Simulation summary

Calculations on the monoclinic Ca1 Se6 Sr5 (131) surface [No. 12] (terminated by Ca1 Se6 Sr5 over Ca1 Se6 Sr5) with r2SCAN+rVV10 yield an isotropic surface stress f (tensile positive) of 0.8 N/m.

With DFT (r2SCAN), we obtain for tetragonal Al2 Cu2 Pd1 Pt1 Zr2 [No. 115] a plasma energy of 3.30 eV, a root-mean-square Fermi velocity of 4.22 ×10⁵ m/s, a product of resistivity and mean free path of 20.3 ×10⁻¹⁶ Ω m², a lowest plasma frequency ωp of 3.24 eV, a highest plasma frequency ωp in any direction of 3.33 eV and a product of resistivity and electron mean free path along the most favourable axis of 19.7 ×10⁻¹⁶ Ω m².

With hybrid DFT (HSE06), we obtain for monoclinic Mg1 Nd2 Ni1 O6 [No. 14] (remark: 4f levels left out) a calculated band-gap energy of 2.90 eV.

Calculations on trigonal ordered In₂.₅Al₀.₅P₂Bi [No. 156] with rVV10 yield a ΔHf of -0.09 eV atom⁻¹.

Calculations on triclinic Ga1 H4 K1 O14 P4 [No. 2] with r2SCAN+rVV10 yield a magnetic moment per atom of 0.00 Bohr magnetons per atom.

With DFT (r2SCAN), we obtain for hexagonal As1 Ba1 Ga1 O1 [No. 186] (at a temperature of 300 K) a median speed of heat-carrying phonons along the lowest-κ direction of 1.9 km s⁻¹ and a κ-weighted median phonon lifetime for transport along the least conductive direction of 23 ps.

With PET-OMat-S (machine-learned potential), we obtain for cubic Cu3 S4 Sb1 [No. 215] (remark: without LO-TO splitting) a highest phonon wavenumber at q = 0 (without LO–TO splitting) of 290 1/cm. Experiment gives Cu3 S4 Sb1 (I-42m) a highest zone-centre phonon of 344 cm⁻¹ (film, Raman).

Calculations on orthorhombic Ag1 P1 S1 [No. 62] with DFT-LDA yield a frequency of the lowest Γ-point optical mode (negative values denote imaginary frequencies) of 16.46 1/cm.

With DFT (r2SCAN), we obtain for tetragonal Ni4 Rh1 [No. 139] a small-sphere absorption in water over the 400–700 nm range of 11 μm²/μm³ and a small-sphere absorption in water over the 700–1350 nm range of 2.8 μm²/μm³.

With hybrid DFT (HSE06), we obtain for orthorhombic Cs1 Er1 Te3 Zn1 [No. 63] (remark: 4f levels left out) a calculated band-gap energy of 2.09 eV. Experiment gives it a band gap of 2.12 eV (approximate value).

With r2SCAN+rVV10, we obtain for triclinic C₁₈H₁₀Ca₂CuO₁₄ [No. 2] an elastic stiffness C45 of -4.7 GPa, an elastic stiffness C46 of -4.5 GPa and an elastic stiffness C56 of -1.0 GPa.

With RS-DDH, we obtain for rhombohedral Cd1 O8 S2 Sr1 [No. 148] a calculated smallest direct gap of 8.464 eV.

With HSE06 with spin–orbit coupling, we obtain for p-type transport in triclinic Bi3 In1 O16 Ta4 [No. 1] a highest power factor normalised by the relaxation time at 300 K of 8.1 ×10¹⁰ W/(m K² s), a highest power factor normalised by the relaxation time at 600 K of 9.9 ×10¹⁰ W/(m K² s) and a highest power factor normalised by the relaxation time at 900 K of 8.8 ×10¹⁰ W/(m K² s).

With r2SCAN+rVV10 with HSE06 band edges, we obtain for P vacancy in Zn4(P2S6)3 [C2/m] (site 4i at 0.02 0 0.85) an E(+/0) - E_VBM of 1.40 eV, an E_CBM - E(+/0) of 1.36 eV, an E(0/-) - E_VBM of 1.69 eV and an E_CBM - E(0/-) of 1.08 eV.

Calculations on Ca on Na's site in Na3OCl [Pm-3m] with hybrid DFT (HSE06) (remark: further charges may be stable) yield an E(+/0) - E_VBM of 3.56 eV and an E_CBM - E(+/0) of 0.03 eV.

With r2SCAN with HSE06 band edges, we obtain for Hᵢ in triclinic In2 O16 Rb2 Te6 [No. 2] (under the most favorable growth conditions for the defect) a ΔEf(q = +1) with the Fermi energy at the VBM of -1.69 eV, a ΔEf(q = 0) with the Fermi energy at the VBM of 1.15 eV and a ΔEf(q = -1) with the Fermi energy at the VBM of 4.78 eV.

With hybrid DFT (HSE06), we obtain for neutral Cᵢ in tetragonal C1 Mg1 Sb1 Sc2 [No. 123] (30-atom supercell, referenced to the pure elements) (remark: doubtful: it includes the strain energy of another functional's geometry) a formation enthalpy of 0.90 eV.

With DFT (r2SCAN), we obtain for the tetragonal Al2 Co3 Rh3 (103) surface [No. 123] a surface energy of 2.28 J/m².

With HSE06 with spin–orbit coupling, we obtain for electrons in the conduction band of orthorhombic Mg1 O4 S1 [No. 63] a Seebeck coefficient at 600 K and a carrier concentration of 1e+18 cm⁻³ of -491 μV K⁻¹, a Seebeck coefficient at 600 K and a carrier concentration of 1e+19 cm⁻³ of -296 μV K⁻¹ and a Seebeck coefficient at 600 K and a carrier concentration of 1e+20 cm⁻³ of -122 μV K⁻¹.

With r2SCAN+rVV10, we obtain for KH3Se2O6 [Pbcn] an electric field gradient Vzz at K of -1.55 ×10²¹ V/m², an EFG asymmetry parameter η at the K site of 0.04, a magnitude of e²qQ/h at the K site of 2.26 MHz, a highest-frequency K NQR line of 1.13 MHz, an electric field gradient Vzz at Se of -39.4 ×10²¹ V/m² and an EFG asymmetry parameter η at the Se site of 0.23.

With DFT (r2SCAN), we obtain for orthorhombic ordered Cs₀.₇₅Na₀.₂₅Ge [No. 63] an effective mass of electrons of 0.45 m_0.

Calculations on tetragonal O10 Pb3 Sr4 [No. 139] (fixed Sr₄Sn₃O₁₀ cell) with hybrid DFT (HSE06) yield a calculated band-gap energy of 1.21 eV.

Calculations on rhombohedral Be2 S5 Zn3 [No. 160] with DFT (PBEsol) yield an effective mass of electrons of 0.42 m_0.

With DFT (PBEsol), we obtain for cubic Co8 Hf1 Nb3 Ru4 [No. 221] an atomic volume of 13.1 Å³ per atom.

With r2SCAN+rVV10, we obtain for monoclinic Dy2 K3 Se6 Tm1 [No. 12] an effective mass of holes in the a direction of 0.49 m_0, an effective mass of holes in the b direction of 0.49 m_0 and an out-of-plane hole effective mass (⊥ ab) of 3.0 m_0.

Calculations on the (111) surface of L12 ScPt3 [Pm-3m] with DFT (r2SCAN) yield a r²SCAN adsorption energy of CO of -2.095 eV.

With hybrid DFT (HSE06), we obtain for the Hf(In)–W(In) complex in cubic In₂O₃ a binding energy of the complex (> 0 is attractive) for Hf(In) (q = +1) + W(In) (q = +3) + e⁻ → (Hf(In)–W(In)) (q = +3) of -0.51 eV.

With r2SCAN+rVV10, we obtain for a CsN₃ (100)/SrTa₂O₆ (101) stack an interfacial work of separation of 0.827 J/m², a closest atomic contact across the interface of 2.25 Å and an interface dipole Δ of 1.21 eV.

With r2SCAN with spin–orbit coupling, we obtain for electrons in the conduction band of tetragonal F5 K2 Pd1 Rb1 [No. 127] (remark: The electrons are so heavy that they may hop rather than move in bands, which the calculation assumes) a Seebeck coefficient at 600 K and a carrier concentration of 1e+18 cm⁻³ of -813 μV K⁻¹, a Seebeck coefficient at 600 K and a carrier concentration of 1e+19 cm⁻³ of -615 μV K⁻¹, a Seebeck coefficient at 600 K and a carrier concentration of 1e+20 cm⁻³ of -416 μV K⁻¹ and a Seebeck coefficient at 600 K and a carrier concentration of 1e+21 cm⁻³ of -211 μV K⁻¹.

With r2SCAN with spin–orbit coupling, we obtain for electrons in the conduction band of chalcopyrite AgInSe₂ (remark: The undoped crystal's own electrons and holes change the coefficient by 10 μV/K or more up to 10¹⁸ per cm³ at 600 K and up to 10¹⁸ at 900 K, and the second set's often at heavier doping and lower temperature too. Those values hang on the gap, and on giving electrons and holes the same relaxation time. r2SCAN usually makes a gap too narrow. HSE06 gives these bands a gap of 0.90 eV) a Seebeck coefficient at 900 K and a carrier concentration of 1e+18 cm⁻³ of -191 μV K⁻¹ and a Seebeck coefficient at 900 K and a carrier concentration of 1e+19 cm⁻³ of -149 μV K⁻¹.

With r2SCAN+rVV10, we obtain for a Mo (100)/SrTiN₂ (001) stack (remark: this method failed a lab check: work of separation) an interfacial work of separation of 1.57 J/m².

With r2SCAN+U, we obtain for triclinic O20 Ta3 V5 [No. 1] (remark: without LO-TO splitting) a highest phonon wavenumber at q = 0 (without LO–TO splitting) of 1064 1/cm.